Calculated properties

Crystal; Symmetry; Case; experiment; Functional; Remark; Result
Cd5Sn3Se8; R-3m; +3% biaxial strain in the (0001) plane; -; HSE06 hybrid DFT; -; volume 25.3 Å³/atom
Li4PbMnO6; C2, no. 5; -; -; r2SCAN+U; -; "shear modulus 48.2 GPa; Young's modulus 123 GPa; Poisson ratio 0.28; density 5.51 g/cm³; hydrostatic bulk modulus 90.7 GPa; universal anisotropy index 2.6"
W3Ni2Ir2; Cmmm, no. 65; -; -; r2SCAN meta-GGA; -; "elastic constant (C11) 541 GPa; elastic constant (C12) 240 GPa; elastic constant (C13) 208 GPa; elastic constant (C22) 563 GPa; elastic constant (C23) 141 GPa; elastic constant (C33) 646 GPa"
CuAu-ordered GaP0.5As0.5; P-4m2, no. 115; -1% (001) biaxial strain; GaP0.5As0.5 (alloy, F-43m): smallest direct gap = 2.04 eV (polycrystal, 1e+17 carriers per cm³, 300 K, electroreflectance); DFT-LDA; -; theoretical smallest direct gap 1.219 eV
Th2BiP; R-3m, no. 166; -; -; r2SCAN meta-GGA; -; "shear modulus 43 GPa; Young's modulus 111 GPa"
HfPtPdCu; I-4m2, no. 119; (100) surface plane, film 7.9 angstroms in thickness; -; HSE06 hybrid DFT; -; density of states within about 0.2 eV of the Fermi level 0.649 states/eV per atom
Ca2MgRh5B2; P4/mbm, no. 127; -; -; r2SCAN meta-GGA; -; "states at the Fermi level per eV per atom of its element (Ca 3d) 0.13; states at the Fermi level per eV per atom of its element (Rh 4d) 0.36; states at the Fermi level per eV per atom of its element (B 2p) 0.21"
Cmcm HfSi2(010) on I-42m Cu2ZnGeSe4(001); -; -; -; r2SCAN+rVV10; this method failed a lab check: work of separation; work of separation 1.89 J/m²
SrLa2Rh9; R-3m, no. 166; -; -; r2SCAN meta-GGA; -; "states at the Fermi level per eV per atom of its element (Sr 4d) 0.27; states at the Fermi level per eV per atom of its element (La 5d) 0.23; states at the Fermi level per eV per atom of its element (La 4f) 0.045; states at the Fermi level per eV per atom of its element (Rh 4d) 1.13"
AgGaP2S6; C2, no. 5; -; -; r2SCAN+rVV10; -; "elastic constant (C44) 6.8 GPa; elastic constant (C55) 7.6 GPa; elastic constant (C66) 36.0 GPa; elastic constant (C15) 1.0 GPa; elastic constant (C25) -1.4 GPa; elastic constant (C35) -0.3 GPa"
C2H4P4; Cc, no. 9; under 3 GPa pressure; -; MGGAC; -; hole mass (harmonic mean over directions) 1.230 m_e
M-type lutetium orthotantalate; C2/c, no. 15; Cl_O, site (0.16, 0.29, 0.66), multiplicity 8, Wyckoff letter f; -; r2SCAN with HSE06 band edges; further charges may be stable; "zero phonon line (hole capture at charge 0) 4.23 eV; relaxation energy (hole capture at charge 0) 1.05 eV; mean phonon energy (hole capture at charge 0) 64 meV; lower bound on the Huang Rhys factor (hole capture at charge 0) 16.4; classical barrier to nonradiative capture (hole capture at charge 0) 2.41 eV; emission peak if radiative (hole capture at charge 0) 3.18 eV"
Rb2Pu3Se6; C2/m, no. 12; -; -; r2SCAN+rVV10; -; formation energy -1.76 eV/atom
Zr3TiN; Pm-3m, no. 221; -; -; r2SCAN meta-GGA; -; formation energy -0.78 eV/atom
hexagonal delafossite silver iron oxide; -; 300 K; -; r2SCAN+U; -; "frequency below which heat is carried (50%) 88 cm-1; frequency below which heat is carried (90%) 227 cm-1"
Hf4RhAu; P4/mmm; -; -; r2SCAN meta-GGA; -; "colour CIELAB (L*) 78; colour CIELAB (a*) 0.00; colour CIELAB (b*) 3; colour CIELAB (C*) 3"
SrCuS2; Cmcm; -; -; MACE-MPA-0 (machine-learned potential); -; volume 23.4 Å³/atom
La3SnGe; Fmmm, no. 69; -; -; r2SCAN meta-GGA; -; formation energy -0.80 eV/atom
BaGa2TeO6; C2/c; -; -; r2SCAN meta-GGA; -; "elastic constant (C11) 96.3 GPa; elastic constant (C12) 44.0 GPa; elastic constant (C13) 48.0 GPa; elastic constant (C22) 60.0 GPa; elastic constant (C23) 34.0 GPa; elastic constant (C33) 170 GPa"
Ba2ZnSi; Amm2, no. 38; -; -; SevenNet-0 (machine-learned potential); -; lowest optical phonon at the zone centre (negative if imaginary) 43.44 cm⁻¹
ordered PtS1.5Te0.5; P-1, no. 2; -; -; r2SCAN+D3(BJ); -; "density 8.186 g/cm³; mean distance to the nearest neighbour 2.431 Å; lattice constant a 6.426 Å; lattice constant b 6.592 Å; lattice constant c 7.308 Å"
MnIn3O6; R-3; -; -; r2SCAN+U shifted to the HSE06 gap; -; "refractive index at long wavelengths 2.26; electronic permittivity 5.10; refractive index at 589 nm 1.82; birefringence at long wavelengths 0.082; birefringence at 589 nm 0.413; onset of direct absorption at 1 per μm 1.49 eV"
Ba2MoF7; P1; -; -; r2SCAN+U; -; "elastic constant (C11) 100 GPa; elastic constant (C12) 42.0 GPa; elastic constant (C13) 41.2 GPa; elastic constant (C22) 95.0 GPa; elastic constant (C23) 28.9 GPa; elastic constant (C33) 96.7 GPa"
Ta2AuSi; P4/mmm; -; -; HSEsol; -; lowest optical phonon at the zone centre (negative if imaginary) 96.20 cm⁻¹
Nb2RuNiSn2; I-42d, no. 122; -; -; r2SCAN+rVV10; -; formation energy -0.36 eV/atom
VBO3 (vanadium(III) borate); P2_1/m, no. 11; -; VBO3 (R-3c): net moment = 0.362 μB/atom (from static magnetisation); r2SCAN+U; -; magnetic moment 0.40 μB/atom
BaCu2Si; R-3m, no. 166; -; -; HSE06 hybrid DFT; -; formation energy -0.28 eV/atom
BeZnSn2As4; I-4; -; -; Kwant, on bands from HSE06 with spin-orbit coupling; -; "peak forward tunnelling current 3.7 log₁₀ of A/cm²; tunnelling resistance at zero bias -5.2 log₁₀ of Ω cm²; tunnelling current at a reverse bias of 0.3 V 5.3 log₁₀ of A/cm²"
Te (tellurium); I4/mmm, no. 139; (001) surface plane; -; r2SCAN+D4; -; surface energy 0.14 J/m2
La3Zn2Al7; R-3m, no. 166; -; -; r2SCAN meta-GGA; -; "interband ε2 (0.5 eV) 86; interband ε2 (0.75 eV) 60; interband ε2 (1 eV) 54; interband ε2 (1.25 eV) 49; interband ε2 (1.5 eV) 41; interband ε2 (2 eV) 33"
HfS3; Cmcm; N on S's site, site 8g at 0.2 0.91 0.25, in the growth that favours it most; -; r2SCAN+rVV10 with HSE06 band edges; -; "formation energy with Fermi level at valence band top (charge +1) 2.61 eV; formation energy with Fermi level at valence band top (charge 0) 2.64 eV; formation energy with Fermi level at valence band top (charge -1) 3.66 eV"
Na3Tl3FeO8; C2/m, no. 12; -; -; r2SCAN meta-GGA; -; "electron mass (along b) 0.34 m_e; electron mass (along a) 0.44 m_e; electron mass (normal to the ab plane) 0.98 m_e"